When orthorhombic Hf$_{2}$ZrGaN [Cmcm] is calculated with DFT-r2SCAN, the resistivity times mean free path along worst axis is 40.7 ×10⁻¹⁶ Ω m². We ran DFT-HSE06 on the Al$_\text{Si}$ defect in monoclinic Ba$_{3}$Ca$_{2}$Si$_{2}$N$_{6}$ [C2/c] and found that its transition level above valence band (0/-1) is 0.44 eV and its transition level below conduction band (0/-1) is 2.19 eV. When tetragonal HfCr$_{2}$Ga$_{4}$ [I4/mmm] is calculated with DFT-r2SCAN, the sizes of spin moments (with spin-orbit coupling, Cr) is 2.97 μB. When CaTh(PO4)2 [P-1] is calculated with DFT-HSE06, the computed least direct gap is 6.97 eV, the computed band gap with spin-orbit coupling is 7.00 eV and the computed least direct gap with spin-orbit coupling is 7.00 eV. We ran r2SCAN+rVV10 on triclinic C$_{21}$H$_{19}$N$_{3}$O$_{4}$ [P1] and found that its electrons per atom (filled shells, C 2p) is 2.7, its band centre from the valence band top (filled shells, C 2p) is -5.04 eV, its electrons per atom (filled shells, H 1s) is 0.7, its band centre from the valence band top (filled shells, H 1s) is -5.82 eV, its electrons per atom (filled shells, O 2p) is 4.5 and its band centre from the valence band top (filled shells, O 2p) is -3.76 eV. We ran r2SCAN+rVV10 on tetragonal CdAs$_{2}$(110) on rhombohedral RbDyO$_{2}$(0001) and found that its work of separation is 0.932 J/m², its shortest distance across is 2.21 Å and its interface dipole is 4.20 eV. When CaBiO3 [C2/m] is calculated with r2SCAN shifted to the HSE06 gap, the refractive index at 589 nm (at 18° from a) is 3.04, the refractive index at 589 nm (along b) is 3.11 and the refractive index at 589 nm (at 52° from c) is 3.87. When B on Si's site next to S on Si's site in diamond cubic Si [Fd-3m] is calculated with DFT-HSE06, the transition level above valence band (+1/0) is 0.85 eV and the transition level below conduction band (+1/0) is 0.30 eV. When tetragonal Cs$_{3}$BiBr$_{6}$ [P4$_{2}$/m] is calculated with r2SCAN+rVV10 shifted to the HSE06 gap, the onset of direct absorption at 1 per μm is 4.37 eV, the computed onset above band gap is 0.14 eV, the onset of direct absorption at 10 per μm is 4.43 eV, the direct absorption at 589 nm is 0.00 per μm and the efficiency of an ideal solar cell 0.5 μm thick by direct absorption is 0.0 %. We ran r2SCAN+D3(BJ)-ATM+SOC on the (111) surface of Ca2Rh [Fm-3m] (11.8 Å film) and found that its surface energy is 0.7 J/m2. We ran DFT-HSE06 on orthorhombic TlIrOsO$_{6}$ [Imma] and found that its computed band gap is 0.0 eV. When the V$_\text{Mg}$ defect in rhombohedral MgZnSeS [R3m] (in the growth limit that most favours this defect) is calculated with r2SCAN with HSE06 band edges, the formation energy with Fermi level at valence band top (charge +3) is 2.14 eV, the formation energy with Fermi level at valence band top (charge +2) is 1.62 eV, the formation energy with Fermi level at valence band top (charge +1) is 2.75 eV, the formation energy with Fermi level at valence band top (charge 0) is 3.00 eV, the formation energy with Fermi level at valence band top (charge -1) is 3.11 eV and the formation energy with Fermi level at valence band top (charge -2) is 4.56 eV. In the lab, Y2Ti2O7 (Fd-3m) shows a bulk modulus of 204 GPa (high-pressure X-ray diffraction). We ran rVV10 on pyrochlore Y$_{2}$Ti$_{2}$O$_{7}$ and found that its bulk modulus is 187 GPa. When tetragonal LaCuOSe(100) on cubic ZnTe(110) is calculated with r2SCAN+rVV10, the work of separation is 0.45 J/m², the shortest distance across is 2.53 Å and the interface dipole is -0.77 eV. When monoclinic CrPd$_{6}$Au$_{3}$ [P2$_{1}$/m] is calculated with DFT-r2SCAN, the states at the Fermi level is 0.88 per eV per atom. When rhombohedral ZnMnSn$_{2}$O$_{6}$ [R3] is calculated with r2SCAN+U, the net moment is 0.0 μB/atom. We ran PBEsol+DMFT on tetragonal CoPd$_{2}$AuIn$_{2}$ [P-4m2] and found that its largest lasting moment of a d shell in the paramagnet is 1.745 μB and its largest instantaneous moment of a d shell is 1.906 μB. When bonshtedtite (Na$_{3}$Fe(CO$_{3}$)(PO$_{4}$)) is calculated with r2SCAN+U, the field gradient Vzz (Fe) is 16.7 ×10²¹ V/m², the field gradient's asymmetry (Fe) is 0.33, the field gradient Vzz (C) is 3.06 ×10²¹ V/m², the field gradient's asymmetry (C) is 0.05, the field gradient Vzz (P) is -0.74 ×10²¹ V/m² and the field gradient's asymmetry (P) is 0.72. We ran DFT-r2SCAN on monoclinic TbZnB$_{5}$O$_{10}$ [P2$_{1}$/c] and found that its electron density of states mass is 0.69 m_e, its effective density of conduction states at 300 K is 1.4e+19 per cm³, its distance to the next conduction band is 0.76 eV, its hole mass is 9.2 m_e, its hole density of states mass is 16 m_e and its effective density of valence states at 300 K is 1.6e+21 per cm³. When orthorhombic CaY$_{4}$Bi$_{5}$ [Immm] is calculated with r2SCAN+rVV10 (remark: metallic, and in good metals electrons carry most of the heat), the bulk over shear modulus is 1.94, the longitudinal sound speed is 3.48 km/s, the transverse sound speed is 1.92 km/s, the mean sound speed is 2.14 km/s, the Debye temperature is 202 K and the minimum lattice thermal conductivity is 0.41 W/(m K). When HfZr2Au [P4mm] is calculated with DFT-r2SCAN, the mean Bader basin volume (Hf) is 19.9 Å³, the mean Bader basin volume (Zr) is 20.1 Å³ and the mean Bader basin volume (Au) is 25.0 Å³. When Na6WO6 [R-3] is calculated with DFT-r2SCAN, the mean on site force constant (Na) is 77 N/m, the mean on site force constant (W) is 575 N/m and the mean on site force constant (O) is 187 N/m. When P-3m1 SnSe2(0001) on R-3m Ba3As2O8(0001) is calculated with r2SCAN+rVV10, the work of separation is 0.26 J/m², the shortest distance across is 3.46 Å and the interface dipole is 0.59 eV. When orthorhombic YWO$_{4}$ [Cmmm] is calculated with r2SCAN+U and HSE06, the strongest infrared line is 528 cm-1, the strongest infrared line's intensity is 2541 km/mol, the total infrared intensity is 8083 km/mol and the highest polar longitudinal frequency is 859 cm-1.